DFT results

When RbCrF$_6$ (space group R$\bar{3}$, No. 148) is calculated with r2SCAN+rVV10, the average volume per atom is 14.2 Å^3/atom.

As measured, C4H5N3 (C2/c) has a volume of 9.58 Å³/atom (298 K, diffraction). We ran r2SCAN+rVV10 on C$_4$H$_5$N$_3$ (space group C2/c, No. 15) and found that its average volume per atom is 8.8 Å^3/atom.

We ran r2SCAN+U on Cu3MgAs4O14 (space group P1) and found that its average volume per atom is 12.5 Å^3/atom.

Experimentally, K2Mn(SeO3)2 (R-3m) has a volume of 15.45 Å³/atom (diffraction). We ran r2SCAN+U on K2Mn(SeO3)2 (space group R-3m) and found that its average volume per atom is 15.5 Å^3/atom.

We ran PET-MAD-S 1.6 (machine-learned potential) on Al3 Ga1 In1 P5 (space group Imm2, orthorhombic) and found that its average volume per atom is 21.4 Å^3/atom.

We ran r2SCAN+rVV10 on CdAlSbSe (space group R3m) and found that its average volume per atom is 28.6 Å^3/atom.

When ScVRu (space group Cmcm, No. 63) is calculated with DFT-r2SCAN, the average volume per atom is 15.8 Å^3/atom.

When PbMg$_3$SeTe$_3$ (space group Pmm2, No. 25) is calculated with DFT-HSE06, the average volume per atom is 35.0 Å^3/atom.

We ran DFT-PBEsol on Fe3CoMn2 (space group C2/m) (remark: doubtful) and found that its average volume per atom is 10.3 Å^3/atom.

As measured, LaScO3 (Pnma) has a volume of 13.31 Å³/atom (diffraction). When LaScO3 (space group P-6m2) is calculated with DFT-r2SCAN, the average volume per atom is 18.7 Å^3/atom.

In experiments on unstrained MgSiO3 (Pbca), the volume is 10.41 Å³/atom (diffraction). We ran PET-OMat-S (machine-learned potential) on high-pressure clinoenstatite (magnesium metasilicate) (space group C2/c, No. 15) (-1.5% biaxial strain in the (001) plane) and found that its average volume per atom is 10.3 Å^3/atom.

We ran DFT-HSE06 on CrIrGa (space group P3m1, No. 156) and found that its average volume per atom is 14.2 Å^3/atom.

We ran PBEsol+D3(BJ) on stannite Cu2ZnGeS4 (space group I-42m) and found that its average volume per atom is 17.9 Å^3/atom.

When KHgCdGaPo$_4$ (space group I$\bar{4}$, No. 82) is calculated with HSE06+D3, the average volume per atom is 33.8 Å^3/atom.

When Pb$_2$MgSbBi (space group Cmc2$_1$, No. 36) is calculated with DFT-r2SCAN, the average volume per atom is 32.4 Å^3/atom.

When 211 MAX phase vanadium aluminium carbide (-3% uniaxial strain along [11-20]) is calculated with optB88-vdW, the average volume per atom is 11.8 Å^3/atom.

When La5Pb3 (space group P63/mcm) is calculated with DFT-r2SCAN, the average volume per atom is 35.6 Å^3/atom.

When Cs$_2$LiTlCl$_6$ (space group Fm$\bar{3}$m, No. 225) is calculated with r2SCAN+rVV10, the average volume per atom is 27.6 Å^3/atom.

We ran DFT-r2SCAN on GdHoCu$_2$O$_2$Se$_2$ (space group P4mm, No. 99) and found that its average volume per atom is 16.4 Å^3/atom.

We ran r2SCAN+rVV10 on CuAl$_2$SbO$_6$ (space group P1, No. 1) and found that its average volume per atom is 10.2 Å^3/atom.

When indium gallium zinc oxide (space group R3m, No. 160) is calculated with MACE-MPA-0 (machine-learned potential), the average volume per atom is 12.2 Å^3/atom.

Measurements on CuSeO3 (P-1) find a volume of 13.20 Å³/atom (diffraction). We ran DFT-r2SCAN on cupric selenite (space group Pbca, No. 61) and found that its average volume per atom is 12.8 Å^3/atom.

When RhPdGe$_2$ (space group Pmc2$_1$, No. 26) is calculated with DFT-r2SCAN, the average volume per atom is 15.6 Å^3/atom.

In experiments on C12H16O4 (P-1), the volume is 8.88 Å³/atom (diffraction). When C$_{12}$H$_{16}$O$_4$ (space group P$\bar{1}$, No. 2) is calculated with r2SCAN+rVV10, the average volume per atom is 8.4 Å^3/atom.